According to r²SCAN+rVV10, tetragonal C20H20AgF6N4P [#82] has a nearest neighbours (C–H) of 1.08 Å, a nearest neighbours (C–N) of 1.34 Å, a nearest neighbours (P–F) of 1.61 Å and a nearest neighbours (Ag–N) of 2.31 Å.

At the PET-OMat-S (machine-learned potential) level, trigonal Nb3Mn5Co3Zn [#156] shows a bulk modulus of 183 GPa.

According to r2SCAN meta-GGA, orthorhombic Ba3Ga2Pb2 [#71] has a nearest neighbours (Ga–Ga) of 2.43 Å, a nearest neighbours (Ga–Pb) of 2.84 Å and a nearest neighbours (Ba–Ga) of 3.60 Å.

According to BEEF-vdW, hexagonal LiVTe2 [#194] (biaxial ε_∥ = +1%, (0001) plane) (remark: doubtful: the result may have an error that comes from the set-up or the analysis) has a lowest optical phonon at the zone centre (negative if imaginary) of -59.24 cm⁻¹.

At the r²SCAN+rVV10 level, monoclinic CsEuTaS4 [#11] shows a mean Bader basin volume (Cs) of 38.8 Å³, a mean Bader basin volume (Eu) of 20.3 Å³, a mean Bader basin volume (Ta) of 14.2 Å³ and a mean Bader basin volume (S) of 33.9 Å³.

At the r2SCAN meta-GGA level, tetragonal Ba2RhPdGe [#129] shows a states at the Fermi level per eV per atom of its element (Ba 5d) of 0.46, a states at the Fermi level per eV per atom of its element (Rh 4d) of 0.36, a states at the Fermi level per eV per atom of its element (Pd 4d) of 0.030, a states at the Fermi level per eV per atom of its element (Ge 4s) of 0.012 and a states at the Fermi level per eV per atom of its element (Ge 4p) of 0.24.

At the r²SCAN+DMFT at 600 K level, Gd3CuO6 [P-1] shows a magnetic ions' share of the states at the poorer edge of the gap by DMFT, taken as 0 if there is no gap or a wide band sets it of 0.00 %.

According to r2SCAN meta-GGA, tetragonal CrAuSn4 [#124] has a sizes of spin moments (with spin-orbit coupling, Cr) of 3.10 μB.

At the r2SCAN meta-GGA level, the 119Sn nuclear gamma resonance (NGR) spectrum of monoclinic Ag2SnTeO6 [#12] shows an isomer shift against CaSnO3 or SnO2 (Sn) of 0.07 mm/s, a quadrupole splitting (Sn) of 0.06 mm/s, a field gradient Vzz (Sn) of -0.70 ×10²¹ V/m² and a field gradient's asymmetry (Sn) of 0.81.

According to r²SCAN+rVV10, trigonal Ba6PdPt2 [#162] has a wavelength (dip in reflectance) of 430 nm and a reflectance (dip in reflectance) of 18 %.

According to r²SCAN+U, K3V2Br2F5 [I4/mmm] has a volume of 18.4 Å³/atom.

At the r²SCAN+U level, triclinic NiAsO3 [#1] shows a hole mass (at 17° from the normal to the ac plane) of 1.0 m_e, a hole mass (at 18° from a) of 4.1 m_e and a hole mass (at 14° from the normal to the ab plane) of 7.1 m_e.

According to r²SCAN+rVV10, Au(100) on NaInSe2(10-14) has a shortest distance across of 2.77 Å and an interface dipole of 1.03 eV.

According to r2SCAN meta-GGA, tetragonal AgZnInTe3 [#122] (temperature: 300) has a lattice thermal conductivity along c at 300 K by the Boltzmann equation in r2SCAN of 2.01 W/(m K).

According to r²SCAN+D3(BJ), trigonal Bi5SbS4Te5 [#156] has a formation energy of -0.31 eV/atom.

At the r²SCAN+U level, rhombohedral MnSO3 (manganous sulfite) [#148] shows a volume of 12.9 Å³/atom. In experiments on it, the volume is 12.82 Å³/atom (diffraction).